- RbTmS2 (rubidium thulium sulfide) (space group R-3m), at 600 K: r2SCAN+rVV10 lattice thermal conductivity κ_L 2.3 W m⁻¹ K⁻¹, κ_L (isotopically pure) 2.3 W m⁻¹ K⁻¹, phonon thermal conductivity κ_ph in grains of size 100 nm 1.9 W m⁻¹ K⁻¹, thermal diffusivity due to phonons 1.4 mm²/s, C_V/V 1.57 MJ/(m³ K), specific-heat-weighted anharmonic phonon linewidth in percent of frequency 3.5
- ZnInGaO4 (zinc indium gallium oxide) (space group R3m), point defect Sr_In: DD-RSH-CAM (remark: further charges may be stable) ZPL position for electron capture by a center of charge 0 2.81 eV, relaxation energy for electron capture in charge state 0 1.21 eV, avg. phonon energy (e⁻ capture at q = 0) 43 meV, lower bound on the Huang–Rhys factor S for electron capture in charge state 0 28.0, classical electron capture barrier ΔE_b (initial charge 0) 0.53 eV, peak emission energy E_em for electron capture at charge 0 (if radiative) 1.60 eV
- amorphous aluminum magnesium oxide (Mg/(Al+Mg) = 0.24): r2SCAN+rVV10 (remark: a learned potential made the glass; this method failed its lab check; its conductivities tend to be low) Allen–Feldman thermal conductivity κ_AF at 300 K 1.49 W m⁻¹ K⁻¹, heat diffusivity at 300 K 0.605 mm²/s
- Bi2HfO4F2 (space group I4/mmm), wavelength: 248, thickness: 2000, diameter: 80, bias: 5, gap: HSE06, bands: semilocal: a photodiode's simulation (drift-diffusion, with HSE06's gap and AMSET on r2SCAN's bands) photodiode 3 dB bandwidth 1.93 GHz, quantum efficiency η at λ = 248 nm 100 %, η × f_3dB 1.93 GHz, saturation current density J_sat 780.3 A/cm²
- Cs4Na2BiSb (cesium sodium bismuth antimonide) (space group P-6m2): r2SCAN+rVV10 formation energy relative to the convex hull 1 meV atom⁻¹, energy of cohesion 1.89 eV per atom, density ρ 4.15 g/cm3, spin-orbit-corrected formation energy per atom -0.550 eV per atom
- Ta2SnO6 (tantalum tin oxide) (space group C2/c), at 5 GPa: r2SCAN meta-GGA average volume per atom 12.5 Å3/atom [experiment: Ta2SnO6 (Cc) at ambient pressure: volume = 12.85 Å³/atom (diffraction)]
- CuCoTiS4 (copper cobalt titanium sulfide) (space group Imma): r2SCAN meta-GGA volume-specific absorption cross-section σ_abs/V of a small sphere in H₂O (400–700 nm) 14 μm²/μm³, volume-specific absorption cross-section σ_abs/V of a small sphere in H₂O (700–1350 nm) 4.2 μm²/μm³
- AuIr5S8 (gold iridium sulfide) (space group F-43m): r2SCAN meta-GGA DOS at the Fermi level (SOC included) 0.41 per eV per atom
- monoclinic Sc2Si2O7(010) on top of hexagonal BeO(10-10): r2SCAN+rVV10 with HSE06 band edges valence band offset of the film with respect to the substrate -0.241 eV, conduction band offset of the film with respect to the substrate -3.45 eV
- Hg4Te2SeS (space group I-42m): r2SCAN with spin–orbit coupling (remark: The undoped crystal's own electrons and holes change the coefficient by 10 μV/K or more up to 10¹⁹ per cm³ at 300 K, up to 10²⁰ at 600 K and up to 10²⁰ at 900 K, and the second set's often at heavier doping and lower temperature too. Those values, of which some even have their sign reversed, hang on the gap, and on giving electrons and holes the same relaxation time. r2SCAN usually makes a gap too narrow. HSE06 gives these bands no gap) Seebeck coefficient at zero doping and 300 K with 1/τ(E) ∝ DOS(E) -128 uV/K, Seebeck coefficient at zero doping and 600 K with 1/τ(E) ∝ DOS(E) -108 uV/K, Seebeck coefficient at zero doping and 900 K with 1/τ(E) ∝ DOS(E) -93 uV/K
- In2S3 (indium sulfide) (space group P61), at 300 K: r2SCAN+rVV10 third-order anharmonic force in classically sampled thermal configurations as a percent of the harmonic force 19, percentage of the inverse lifetime of heat-carrying phonons due to four-phonon collisions 9, coherences' conductivity κ_C as a percentage of total lattice thermal conductivity 8
- intermetallic Zr5FeSn3 (space group P63/mcm): r2SCAN meta-GGA average Fe spin magnetic moment within the atomic sphere 2.42 Bohr magnetons